Measurements on Fe2AlB2 (Cmmm) find an ordered moment of 1.3 μB (for Fe, 8 K, neutron powder diffraction) and a saturation moment per atom of 0.48 μB (2 K, saturation magnetisation). At the r²SCAN level, Fe2AlB2 MAB phase shows a maximum magnetic moment on an individual atom of 1.56 μB, a magnetisation μ_0M of 0.77 T and a magnitude of the spin polarisation P at the Fermi energy of 77 %.
At the PBE+D3(BJ) level, a sheet of ZrSeTe (P-3m1) (1-layer) shows a cleavage energy E_cl of 0.48 J m⁻².
According to HSE, Sc2S3-type Lu2Se3 has a calculated energy band gap of 1.97 eV.
At the r²SCAN level, half-Heusler LiMgAs shows a maximum zone-center phonon frequency without the nonanalytic correction of 327 cm^-1, a frequency of the most intense IR-active mode of 250 cm^-1, a ratio of strongest-line to total infrared intensity (I_max/I_tot) of 89 %, an integrated molar absorption coefficient of the strongest IR line of 909 km/mol per formula unit and a total integrated infrared absorption intensity per unit volume of 17.37 km/mol per Å³.
At the r2SCAN+D3(BJ) level, HgCdSSe (P3m1) shows a reciprocal of the direction-averaged inverse hole effective mass of 0.130 m₀.
In the lab, unstrained CaFCl (P4/nmm) shows a volume of 17.23 Å³/atom (diffraction). According to r²SCAN, rorisite (CaFCl) (P4/nmm) (-3% (001) biaxial strain) has a V/N of 17.0 Å3/atom.
At the PW91 level, antifluorite Li2Se (Fm-3m) shows an average electron effective mass of 0.38 m₀.
According to r²SCAN, CsKMg2F6 (P4/mmm) has a formation energy of -3.51 eV per atom.
According to HSE, Na2InGaO4 (I-4) has a calculated E_g (direct) of 3.64 eV, a mass per unit volume of 4.24 g/cc and a decomposition energy ΔE_d (compound minus competing phases) of 72 meV atom⁻¹.
At the r²SCAN level, ordered MnSe0.5S0.5 (P4/nmm) shows a maximum magnetic moment on an individual atom of 4.30 μB, a magnetisation μ_0M of 0.00 T and an E(lowest non-FM order) − E(FM) of -102 meV per magnetic atom.
At the r²SCAN level, CaRuRhZn3 (P6/mmm) shows a net spin moment of 0.00 Bohr magnetons per atom.
Experimentally, RbH (Fm-3m) has an optical gap of 4.91 eV (at an unstated temperature, by optical transmission). At the HSE06@PBE level, rock-salt RbH shows a calculated energy band gap of 3.88 eV.
According to r²SCAN, MgHgSe2 (I-42d) has a net spin moment of 0.00 Bohr magnetons per atom.
According to RPBE, the (110) facet of GdCu2 (Imma) has a RPBE energy barrier for dissociative chemisorption of NH3(g) of 0.24 eV, a ΔE‡(NH3* dissociation, RPBE) of 0.95 eV, a RPBE transition-state energy for NH3 dissociation of 0.24 eV, a RPBE molecular adsorption energy of NH3 of -0.71 eV and a RPBE dissociative adsorption energy of NH3 (adjacent fragments) of -1.06 eV.
According to r2SCAN+rVV10, Cs3Sc3Zr2S10 (Cm) has a calculated energy band gap of 1.86 eV.
At the strained cells' stresses (r2SCAN) level, CuBe2GaS4 (I-4) (temperature: 300, bands: hse06, carriers: holes, doping: 19) shows a longitudinal (P-wave) modulus fed into AMSET of 163 GPa.
At the GGA-PBEsol level, Ba2MgWSe6 (Fm-3m) shows a V/N of 25.9 Å3/atom.
According to r²SCAN, Li3Mn2O4 (P-42c) has a mass per unit volume of 3.45 g/cc, a decomposition energy ΔE_d (compound minus competing phases) of 159 meV atom⁻¹ and an atomization energy per atom of 4.42 eV per atom.
In experiments on Pd (Fm-3m), the volume is 14.75 Å³/atom (diffraction). At the GGA-PBEsol level, face-centered cubic Pd shows a V/N of 14.6 Å3/atom.
According to HSEsol, RbPb2ClF4 (Amm2) has a calculated energy band gap of 4.02 eV.
According to isotropic Eliashberg theory in PBEsol, with spin-orbit coupling, Li2AgPb (F-43m) has an isotropic Eliashberg T_c with SOC of 0.4 K.
According to PBEsol+DMFT at 600 K with a fixed double counting, paramagnetic, KCo2P2 (I4/mmm) (double counting: fixed, kelvin: 600) has a DMFT bandgap E_g in the PM phase of 0.0 eV, a m*/m_band (DMFT) of 1.2, a linear specific-heat coefficient γ (DMFT, per f.u.) of 6.3 mJ/(mol K²), a largest long-time local moment (z component, paramagnetic DMFT) of 0.1 μB and a max. local √⟨m_z²⟩ (DMFT) of 1.39 μB.
At the r²SCAN level, MgInP3O9 (P-6c2) shows a net spin moment of 0.00 Bohr magnetons per atom.
At the r²SCAN level, Y3Fe4Ni2Ge3Si3 (Imm2) shows a mass per unit volume of 6.35 g/cc, an atomization energy per atom of 4.99 eV per atom and a density of states at the Fermi energy of 0.512 per eV per atom.
According to GGA-PBE, a (001) film of CrO2 (t ≈ 7 Å, outermost O atoms replaced with Se) has a net spin moment of 0.69 Bohr magnetons per atom.
According to HSE, ordered Ba0.75Sr0.25S (Pm-3m) (remark: doubtful: it includes the strain energy of another functional's geometry) has a formation energy referenced to the Fm-3m phases of BaS and SrS of 21.05 meV atom⁻¹.
In the lab, AlI3 (P21/c) shows a density of 3.98 g/cm³ (288 to 298 K) and a cohesive energy of 2.46 eV per atom (heats of formation). According to r2SCAN+rVV10, AlI3 (P2_1/c) has a mass per unit volume of 4.14 g/cc, a decomposition energy ΔE_d (compound minus competing phases) of -203 meV atom⁻¹ and an atomization energy per atom of 2.76 eV per atom.
At the r2SCAN, harmonic level, OsSbS (P2_1/c) shows a frequency of the lowest-lying optic mode at the Brillouin-zone centre (r²SCAN, imaginary taken as negative) of 110 cm^-1, a r2SCAN frequency of the highest-lying Γ phonon before the LO-TO correction of 430 cm^-1, a lowest r2SCAN phonon frequency at zone-boundary points q = G/2 (negative if imaginary) of 71 cm^-1, a largest imaginary phonon frequency (r2SCAN, given as negative, 0 if none) of 0 cm^-1, a maximum phonon frequency (r2SCAN) of 430 cm^-1 and a mode-averaged phonon frequency ω_avg from the r2SCAN meta-GGA of 224 cm^-1.
At the PBE+D3(BJ) level, a sheet of Sn4TeS3Se4 (P3m1) (2 layers) shows a cleavage energy E_cl of 0.38 J m⁻².
According to PET-OMAD-S (machine-learned potential), HfPd2Ga (Fm-3m) has a formation energy of -0.75 eV per atom.
According to GGA-PBE, the (110) facet of PdPt2Ni (Pmmm) (4.5-Å-thick slab) has an electron work function of 5.35 eV.
At the vdW-DF3-opt2 level, KCuSe (P6_3/mmc) shows a net spin moment of 0.00 Bohr magnetons per atom.